Calculated properties

hexagonal antimony(V) chloride (space group P63/mmc)
functional: HSE06
calculated bandgap: 2.91 eV

rhombohedral Hf2ZrS6 (space group R-3), free-standing 2D crystal, layer number N = 1
functional: optB88-vdW
energy of cleavage: 0.39 J/m2

tetragonal RaNbVN4 (space group I4mm), temperature: 300
functional: r2SCAN
lattice thermal conductivity along the most conductive direction at room temperature (BTE, r2SCAN): 3.84 W/m·K
r2SCAN phonon thermal conductivity κph in the direction of poorest heat conduction at room temperature: 0.99 W/m·K
lattice thermal conductivity anisotropy κ_max/κ_min at room temperature (r2SCAN): 3.9
directionally averaged lattice thermal conductivity κl at room temperature for a monoisotopic composition (Peierls–Boltzmann equation, r2SCAN): 2.90 W/m·K
mean relative phonon linewidth at room temperature (r2SCAN): 4.2 %
wave-like tunneling fraction of the lattice thermal conductivity at room temperature from the Boltzmann transport equation with r2SCAN: 8 %

orthorhombic Rb2Pt3Te4 (space group Fmmm)
functional: r2SCAN
density ρ: 7.17 g/cc
ΔE vs. competing phases: 23 meV per atom
cohesive energy: 3.78 eV per atom

La2Lu3Pd2Ag2 (space group I4/mmm)
functional: PBEsol
density ρ: 9.87 g/cc
density of states at the Fermi level: 0.84 per eV per atom

monoclinic magnesium metaniobate (space group P2/c)
functional: revPBE
orientationally averaged effective hole mass (harmonic average): 3.224 m0

monoclinic Gd5Ru2O12 (space group C2/m)
functional: a test of r²SCAN's magnetic order (no splitting calculated)
average altermagnetic spin splitting (HSE06): 0.000 eV

Bi2O2Se (space group I4/mmm), at 4.5 GPa
functional: r²SCAN+D3(BJ)
orientationally averaged effective hole mass (harmonic average): 0.536 m0
measured: Bi2O2Se (I4/mmm) at ambient pressure: hole mass = 0.3 m_e (single crystal, transverse, ARPES)

tetragonal Ta2Sb (space group P4/nmm)
functional: r²SCAN+rVV10
energy of exfoliation: 37.1 meV Å⁻²
non-dispersion part of the exfoliation energy: 12.2 meV Å⁻²

rock salt carborundum
functional: PBEsol
average volume per atom: 8.2 Å³/atom
measured: SiC (R3m): volume = 10.35 Å³/atom (diffraction)

face-centered cubic titanium
functional: r2SCAN
electron-phonon coupling constant λ: 1.121
300 K electron mean free path: 1.705 nm
measured: Ti (P63/mmc): electron–phonon coupling constant = 0.38 (by McMillan's formula, from Tc and Debye temperature, mu* = 0.13)

orthorhombic RbMn4S4Cl (space group Cmmm)
functional: PBE
largest atom-resolved magnetic moment: 3.24 Bohr magnetons
magnetisation μ0M: 0.00 T
E(lowest non-FM order) − E(FM): -214 meV per magnetic atom

Rb2LiSc(BO3)2 (space group P-3m1)
functional: HSE06
average volume per atom: 12.4 Å³/atom

AgZn2InSe4 (space group I-42m)
functional: r²SCAN, with polar phonons by Feynman's polaron
large-polaron mass m_pol (electrons): 0.104 m0

ReSi2O3(PO4)3 (space group P-1)
functional: r²SCAN+rVV10
average volume per atom: 13.1 Å³/atom

rhombohedral palladous bromide (space group R-3m)
functional: LDA (VWN)
remark: doubtful
density of electronic states g(E) within roughly 0.4 eV on either side of the Fermi level: 1.327 states/eV per atom